Computed values

r2SCAN run on triclinic CuO4W finished: bulk modulus B = 118 GPa; vs experimental value: bulk modulus 139 GPa (triclinic cuproscheelite, high-pressure powder x-ray diffraction)
r2SCAN run on AlLaO4Ra (space group P2_12_12_1) finished: mean Ra Bader volume = 25.6 Å³, mean La Bader volume = 18.2 Å³, mean Al Bader volume = 3.5 Å³, mean O Bader volume = 15.1 Å³
LDA run on MnP-type PW finished: volume = 14.2 Å3/atom; vs experimental value: volume 14.39 Å³/atom (diffraction)
r2SCAN run on Pt3Ti on amorphous ZrO2 (remark: a learned potential made the glass; this method failed a lab check: effective work function on HfO₂) finished: EWF = 4.66 eV
r2SCAN with HSE06 band edges run on akimotoite (MgO3Si) (space group R-3), O vacancy defect finished: emission linewidth at 300 K for hole capture by the 0 charge state = 0.92 eV
r2SCAN+U+rVV10 run on Br6Cl2CoGa2 (space group C2/m) finished: energy above the ground-state hull = 7 meV/atom, calculated density = 3.89 g/cm^3
r2SCAN+rVV10 run on Cs2Hg2I4Sn (space group I4/mmm) finished: L* = 59, a* value = 0.00, yellowness (b*) = 4, chroma in the CIE L*a*b* colour space = 4
r2SCAN run on Al5Ir2Y (space group Immm) finished: ΔH_f = -0.81 eV atom⁻¹
r2SCAN run on Al12Fe (space group Im-3) finished: iron 3d density of states at the Fermi energy per eV per iron atom = 0.42, aluminum 3p density of states at the Fermi energy per eV per aluminum atom = 0.13
r2SCAN+U run on AgPdCrO4 (space group Imma) finished: one-dimensional rms displacement of Ag atoms at 0 K = 0.042 angstrom, one-dimensional rms displacement of Pd atoms at 0 K = 0.030 angstrom, one-dimensional rms displacement of Cr atoms at 0 K = 0.037 angstrom, one-dimensional rms displacement of O atoms at 0 K = 0.052 angstrom
r2SCAN run on BaY2Si3O10 (space group P21/m) finished: energy above the ground-state hull = 0.0 meV/atom, cohesive energy of the solid = 6.73 eV atom⁻¹, calculated density = 4.27 g/cm^3
r2SCAN+rVV10 run on Na3Se4U (space group Cmmm) finished: magnitude of the U spin magnetic moment with spin-orbit coupling = 1.20 μB
r2SCAN+U run on CaCo4O8 (space group C2/m) finished: calculated band gap E_g = 0.65 eV
HSE06 run on InPd4Sb3 (space group Imm2) finished: calculated band gap with SOC = 0.00 eV
r2SCAN run on Hf2N4Zr(011) surface (space group Cmcm), N-terminated, with N, Hf, N, Zr and Hf beneath finished: filled surface-state level above E_v = 0.16 eV, scalar surface stress ½ Tr f (positive if tensile) = 0.2 N/m
HSE06 run on C54 Si2Ti, -3.6% (001) biaxial strain finished: lowest zone-centre optic mode frequency (negative when imaginary) = 204.8 cm⁻¹